Within PET-OMAD-S (machine-learned potential), 4H-Ag is found to have a S(298.15 K) of 40.91 J/(mol K). Experiment gives Ag (native silver, Fm-3m) a standard entropy of 42.55 J/(mol K) (298 K).
WC-type MoP (at 2 GPa) was studied in PET-OMAD-S (machine-learned potential), where its wavenumber of the lowest-lying optical phonon at the Brillouin zone centre (negative if imaginary) equals 402.6 1/cm, its linear CTE α_avg (300 K) equals 6.188 10⁻⁶/K, its basal-plane linear expansion coefficient α⊥ at 300 K equals 8.323 10⁻⁶/K, its linear thermal expansion coefficient parallel to the c axis at 300 K equals 1.917 10⁻⁶/K, its mode-averaged Grüneisen parameter at T = 300 K equals 1.635 and its constant-pressure heat capacity at 300 K equals 42.44 J/(mol K).
ordered Mg0.25Zn0.75O in Pm-3m, cubic was studied in PET-OMAD-S (machine-learned potential), where its linear CTE α_avg (300 K) equals 16.34 10⁻⁶/K, its mode-averaged Grüneisen parameter at T = 300 K equals 2.374, its constant-pressure heat capacity at 300 K equals 43.28 J/(mol K) and its S(298.15 K) equals 42.70 J/(mol K).
kieserite-type FeSO4·H2O (element: Fe) was studied in PET-OMat, harmonic (on a structure that the potential relaxed and DFT didn't), where its upper edge divided by lower edge of the lowest-frequency gap in the phonon spectrum computed with a machine-learning force field (1 without a gap) equals 1.22, its zero-point energy from a machine-learned potential equals 134.5 meV atom⁻¹, its vibrational entropy at 298 K from a machine-learning potential equals 141.3 J/(mol K), its harmonic vibrational heat capacity at T = 298 K using a machine-learning force field (MLFF) equals 131.4 J/(mol K) and its Fe-projected average phonon frequency ⟨ω⟩ (ML potential) equals 188 1/cm.
Within PBEsol, harmonic, Ba3N in P63/mcm, hexagonal (element: Ba) is found to have an edge ratio ν_high/ν_low of the lowest-frequency vibrational band gap calculated with PBEsol (1 if no gap opens) of 1.06, a ZPE (PBEsol) of 21.7 meV atom⁻¹, a PBEsol vibrational entropy S_vib at 298 K of 186.8 J/(mol K), a PBEsol harmonic phonon heat capacity CV at 298 K of 96.0 J/(mol K), an average Ba vibrational frequency (PBEsol) of 71 1/cm and a single-axis r.m.s. vibration amplitude of barium at 298 K calculated with the PBEsol functional of 0.166 angstrom.
smithsonite (ZnCO3) in R-3c was studied in PBEsol, where its wavenumber of the lowest-lying optical phonon at the Brillouin zone centre (negative if imaginary) equals 150.5 1/cm, its linear CTE α_avg (300 K) equals 10.90 10⁻⁶/K, its mode-averaged Grüneisen parameter at T = 300 K equals 1.460, its constant-pressure heat capacity at 300 K equals 80.05 J/(mol K) and its S(298.15 K) equals 80.85 J/(mol K). Experimentally, it has a linear thermal expansion coefficient of 23.51 10⁻⁶/K (calcite type, along c, 298 K), a heat capacity of 79.7 J/(mol K) (298.15 K, evaluated table of thermochemical data) and a standard entropy of 82.4 J/(mol K) (298.15 K).
Ba5Al12 in Immm, orthorhombic was studied in PBEsol, harmonic, where its edge ratio ν_high/ν_low of the lowest-frequency vibrational band gap calculated with PBEsol (1 if no gap opens) equals 1, its ZPE (PBEsol) equals 30.4 meV atom⁻¹, its PBEsol vibrational entropy S_vib at 298 K equals 609 J/(mol K) and its PBEsol harmonic phonon heat capacity CV at 298 K equals 398 J/(mol K).
CsCl-type ScAg was studied in PBEsol, where its linear CTE α_avg (300 K) equals 13.85 10⁻⁶/K, its mode-averaged Grüneisen parameter at T = 300 K equals 1.803, its constant-pressure heat capacity at 300 K equals 50.46 J/(mol K) and its S(298.15 K) equals 83.26 J/(mol K).
Within r²SCAN+rVV10, harmonic, LiAlP2S6 in P312, trigonal (element: Li) is found to have an upper-to-lower edge frequency ratio of the lowest phonon band gap (r2SCAN, 1 if no gap) of 1.12, an E_ZPE (r2SCAN) of 52.4 meV atom⁻¹, an entropy of lattice vibrations at 298 K at the r2SCAN level of 240 J/(mol K), a lithium phonon band centre ωav (r2SCAN) of 207 1/cm, a r²SCAN average force constant of lithium of 19 N/m and a square root of the one-axis MSD of lithium atoms at 0 K calculated with the r²SCAN functional of 0.1123 angstrom.
La2ThBe3Si3 in P63/mcm, hexagonal was studied in PBEsol, quasi-harmonic to first order, at constant pressure, with the electrons' part, if any, where its PBEsol specific heat at constant pressure at 300 K equals 196.2 J/(mol K).
Cu7Be4Zn3 in P4/mmm, tetragonal was studied in PET-MAD corrected by r²SCAN, by thermodynamic integration, where its m.p. equals 860 K, its heat of fusion by a potential corrected by DFT equals 141 kJ/mol and its volume change on fusion from a machine-learning potential with DFT corrections equals 3.7 %.
ThAl2 in P6/mmm, hexagonal (temperature: 300) was studied in PET-MAD, anharmonic (SCPH), at 300 K, on a structure that the potential relaxed and DFT didn't, where its mean atomic volume at 300 K by SCPH with a machine-learned force field (MLFF) equals 23.11 Å³ per atom and its vibrational entropy at 300 K from SCPH with a machine-learning potential equals 96.3 J/(mol K). When it is measured, the volume is 23.13 Å³/atom (diffraction).
α-RuP4 in P21/c, monoclinic was studied in PET-OMAD, quasi-harmonic to first order, at constant pressure (on a structure that the potential relaxed and DFT didn't), where its heat capacity at constant pressure at 300 K by a learned potential equals 102.5 J/(mol K).
perovskite RbVF3 (element: V) was studied in a learned potential, harmonic, at constant volume, on a structure that the potential relaxed and DFT didn't, where its harmonic vibrational heat capacity at T = 298 K using a machine-learning force field (MLFF) equals 110.0 J/(mol K).
K2NbO3(OH) in Cm, monoclinic was studied in a learned potential, harmonic, at constant volume, on a structure that the potential relaxed and DFT didn't, where its harmonic vibrational heat capacity at T = 298 K using a machine-learning force field (MLFF) equals 152.0 J/(mol K).
Within r²SCAN, quasi-harmonic to first order, at constant pressure, SrHgPb in P63mc, hexagonal is found to have a r2SCAN isobaric heat capacity at 300 K of 77.7 J/(mol K).